[r²SCAN] Zr2Mo2CN3 (Imm2), +0.5% axial strain in the [010] direction: largest C–ligand distance in the first coordination shell = 2.349 angstrom, average transverse strain = -0.132 %
[r²SCAN] Ti5PdIn4 (P4/mmm): per-atom electron population of the occupied Ti(3d) states = 2.9, normalized first moment of the occupied Ti 3d projected density of states about E_F = -1.37 eV, per-atom electron population of the occupied Pd(4d) states = 9.2, normalized first moment of the occupied Pd 4d projected density of states about E_F = -3.75 eV, per-atom electron population of the occupied In(5s) states = 1.1, normalized first moment of the occupied In 5s projected density of states about E_F = -6.31 eV
[r2SCAN+rVV10] RuBr2F6 (P-1): distance between the nearest ruthenium and fluorine atoms = 1.84 angstrom, Br–Br nearest-neighbor distance = 2.23 angstrom
[r²SCAN] Hf12CrSn5C6 (P-62m): ρ_calc = 11.45 g/cm3, energy relative to competing phases = 31 meV/atom, cohesive energy = 6.68 eV/atom, electronic density of states at the Fermi level N(E_F) = 0.35 per eV per atom
[r2SCAN+rVV10] RbPaTe3 (P6_3/mmc): bulk modulus of elasticity = 16.8 GPa
[r²SCAN] VFe14Ga (Cmmm): vanadium site moment = -1.78 μ_B, gallium site moment = -0.09 μ_B
[GGA-PBEsol] Pb2SiO4 (I4/mmm): volume per atom = 12.7 Å³ per atom [experiment: Pb2SiO4 (C2): volume 16.01 Å³/atom (diffraction)]
[r2SCAN shifted to the HSE06 gap] YBO3 (Ama2): refractive index at 589 nm for light polarized along a = 1.82, refractive index n along [010] at λ = 589 nm = 1.73, c-axis refractive index at 589 nm = 1.76
[r²SCAN] Mg3RhCu2In3 (P-62m): unscreened Drude ħω_p = 5.20 eV, smallest eigenvalue of the unscreened plasma frequency tensor = 4.55 eV, lowest plasmon energy = 12.37 eV, plasmonic FOM (−Re ε/Im ε) at 633 nm = 0.84, solar absorptance at zero transmittance = 27 %, luminous transmittance of a 10 nm thick film = 23 %
[r2SCAN with HSE06 band edges] MgSn2O3 (Pnma), Sn vacancy, site 4c at 0.36 0.25 0.83: charge-state transition level (0/-1) referenced to the VBM = 0.04 eV, charge-state transition level (0/-1) under the CBM = 1.59 eV, charge-state transition level (-1/-2) referenced to the VBM = 0.15 eV, charge-state transition level (-1/-2) under the CBM = 1.47 eV
[r²SCAN] Y2Co3Al14 (P63/mmc): elastic tensor component C11 = 215 GPa, elastic tensor component C12 = 69.4 GPa, elastic tensor component C13 = 66.2 GPa, elastic tensor component C33 = 222 GPa, elastic tensor component C44 = 92.3 GPa
[r²SCAN] AlNbO3 (Pca2_1): net magnetization = 0.00 μ_B/atom